Simulation summary

BaLaCoNbO6 (space group P1) by r2SCAN+U → Néel temperature 14 K, molecular-field ordering temperature 18 K, Curie–Weiss temperature -21 K, bandwidth of the spin-wave dispersion 3.4 meV, fastest spin-wave speed 2.5 km/s, minimum spin-wave velocity 1.9 km/s
MoFeAs (space group Pnma) by r²SCAN (remark: With all its spins parallel, the crystal lies 55 meV per spin above this order in r2SCAN, which is far less than in the model. So its spins don't follow the model, and none of these values can be relied on) → Néel temperature 364 K, molecular-field ordering temperature 555 K, Curie–Weiss temperature -747 K, bandwidth of the spin-wave dispersion 185 meV, fastest spin-wave speed 72 km/s, minimum spin-wave velocity 31 km/s
CaRhF6 (space group P312) by r²SCAN → Néel temperature 4.7 K, molecular-field ordering temperature 13 K, Curie–Weiss temperature -11 K, bandwidth of the spin-wave dispersion 7.0 meV, fastest spin-wave speed 4.7 km/s, minimum spin-wave velocity 0.96 km/s
Ba2TiVO6 (space group I4/mmm) by r2SCAN+U → Néel temperature 23 K, molecular-field ordering temperature 57 K, Curie–Weiss temperature -58 K, bandwidth of the spin-wave dispersion 30 meV, fastest spin-wave speed 18 km/s
MnNb2O6 (space group C2/m) by r2SCAN+U → Néel temperature 10 K, molecular-field ordering temperature 14 K, Curie–Weiss temperature -1.8 K, bandwidth of the spin-wave dispersion 2.1 meV, fastest spin-wave speed 0.61 km/s, minimum spin-wave velocity 0.38 km/s [expt.: MnNb2O6 (Pbcn): Curie-Weiss temperature = -24.5 K (by magnetic susceptibility, on a powder); MnNb2O6 (columbite, Pbcn): Néel temperature = 4.4 K (single crystal, magnetoelectric measurement)]
MnVF6 (space group P-1) by r2SCAN+U → Néel temperature 45 K, molecular-field ordering temperature 69 K, Curie–Weiss temperature 14 K, bandwidth of the spin-wave dispersion 43 meV, fastest spin-wave speed 1.8 km/s, minimum spin-wave velocity 0.92 km/s
MnC6O2N6H8 (space group C2/m) by r2SCAN+rVV10 → Néel temperature 0.92 K, molecular-field ordering temperature 5.3 K, Curie–Weiss temperature -6.2 K
MnC4N6 (space group P42/mnm) by r²SCAN → Néel temperature 35 K, molecular-field ordering temperature 48 K, Curie–Weiss temperature -60 K, bandwidth of the spin-wave dispersion 5.6 meV, fastest spin-wave speed 2.9 km/s, minimum spin-wave velocity 2.3 km/s
CaRh2As2 (space group I4/mmm) by r²SCAN → Néel temperature 109 K, molecular-field ordering temperature 158 K, Curie–Weiss temperature 136 K, bandwidth of the spin-wave dispersion 403 meV
Co(NH3)2Cl2 (space group C2/m) by r2SCAN+U+rVV10 → Néel temperature 12 K, molecular-field ordering temperature 17 K, Curie–Weiss temperature -1.9 K, bandwidth of the spin-wave dispersion 5.0 meV, fastest spin-wave speed 0.99 km/s
MgNiP2O7 (space group P-1) by r2SCAN+U → Néel temperature 4.2 K, molecular-field ordering temperature 8.9 K, Curie–Weiss temperature -8.8 K, bandwidth of the spin-wave dispersion 2.3 meV, fastest spin-wave speed 1.4 km/s, minimum spin-wave velocity 0.35 km/s
NbCoRhZn (space group F-43m) by r²SCAN → Néel temperature 438 K, molecular-field ordering temperature 599 K, bandwidth of the spin-wave dispersion 417 meV, fastest spin-wave speed 100 km/s